At the DFT-r2SCAN level, CaGa in Cmcm shows a largest phonon frequency in the Brillouin zone of 214 cm-1, a mean vibrational frequency of 135 cm-1, a first-moment Debye temperature of 259 K, a largest phonon DOS gap of 0 cm-1, a zero-point energy of 25.1 meV atom⁻¹ and a cv at 298 K of 0.437 J g⁻¹ K⁻¹.

According to DFT-r2SCAN, Hf6PtAu in Pm-3 has a perceptual lightness L* of 86, an a* value of -4, a CIELAB b* (+ yellow, − blue) of 6 and a chroma (C*ab) of 7.

According to perturbation theory (r2SCAN), rutile SnO2 in P42/mnm has an ε∞ used in AMSET of 4.1.

At the r2SCAN+rVV10 level, Zn3P2(001) grown on InGaN2(100) [wurtzite (11-20)] shows an ideal work of separation of 1.51 J/m2, a smallest cross-interface atomic separation of 1.73 Å and an interfacial dipole shift of 0.08 eV.

At the r2SCAN+rVV10 level, DySF (dysprosium fluorosulfide) in P4/nmm shows a bulk modulus B0 of 123 GPa.

According to r2SCAN+SOC, Cu2InAlSe4 in I-4 (remark: The undoped crystal's own electrons and holes change the coefficient by 10 μV/K or more up to 10¹⁸ per cm³ at 600 K and up to 10¹⁹ at 900 K, and the second set's often at heavier doping and lower temperature too. Those values, of which some even have their sign reversed, hang on the gap, and on giving electrons and holes the same relaxation time. r2SCAN usually makes a gap too narrow. HSE06 gives these bands a gap of 1.42 eV) has an intrinsic Seebeck coefficient along the a axis at 600 K of -439 μV K⁻¹, an intrinsic Seebeck coefficient along the a axis at 900 K of -286 μV K⁻¹, a c-axis Seebeck coefficient αc (undoped, T = 600 K) of -394 μV K⁻¹ and a c-axis Seebeck coefficient αc (undoped, T = 900 K) of -252 μV K⁻¹.

According to PET-MAD-S 1.6 (machine-learned potential), LiGeP in P6_3mc has a min. optical phonon freq. at Γ (imag. as negative) of 55.96 cm-1.

At the DD-r2SCANH level, K2Li4AsSb in Pmm2 shows a calculated minimum vertical band gap of 1.867 eV.

At the SevenNet-l3i5 (machine-learned potential) level, NbMoIr2Co4 in Cmmm shows a min. optical phonon freq. at Γ (imag. as negative) of -52.80 cm-1.

At the DFT-PBEsol level, MnFe3Co3Pt in P4mm (remark: not the ground state) shows a formation energy from the elements of 0.02 eV atom⁻¹.

In experiments on Ta2Al (P42/mnm), the density is 12.774 g/cm³ (X-ray). According to DFT-r2SCAN, σ-Ta2Al in P42/mnm has a ρ of 12.69 g/cm3, a ΔE vs. competing phases of -40 meV atom⁻¹, a crystal binding energy relative to isolated atoms of 6.80 eV atom⁻¹ and a DOS at EF of 0.52 per eV per atom.

At the DFT-r2SCAN level, Mg2Rh5AlB2 in P4/mbm shows a shear modulus G of 103 GPa, an elastic modulus of 263 GPa, a Poisson coefficient of 0.28, a ρ of 8.04 g/cm3, a bulk modulus of 197 GPa and a universal anisotropy index A^U of 0.13.

As measured, BiCrO3 (monoclinic distorted perovskite, C2/c) has an ordered moment of 2.55 μB (powder, for Cr, neutron diffraction). According to DFT-HSE06, BiCrO3 (bismuth chromite) in R3m has a maximum magnitude of the atomic-sphere moment μ(Cr) of 2.40 μB.

According to r2SCAN with HSE06 band edges, a vacancy on the sulfur sublattice in stannite Cu2HgGeS4 in I-42m (Δμ at the growth limit of lowest defect ΔHf) has an E_form at the VBM (q = 0) of 1.03 eV and an E_form at the VBM (q = -2) of 3.25 eV.

At the r2SCAN+rVV10 level, BaIrSb in P213 shows a barium 5d density of states at the Fermi energy per eV per barium atom of 0.16, an iridium 5d density of states at the Fermi energy per eV per iridium atom of 0.25, an antimony 5s density of states at the Fermi energy per eV per antimony atom of 0.011 and an antimony 5p density of states at the Fermi energy per eV per antimony atom of 0.20.

At the r2SCAN with HSE06 band edges level, Cl on O's site in BiTeO4 in C2 (site 4c at 0.1 0.3 0.36, in the growth that favours it most) shows an E_form at the VBM (q = +1) of -0.22 eV, an E_form at the VBM (q = 0) of 2.73 eV and an E_form at the VBM (q = -1) of 4.76 eV.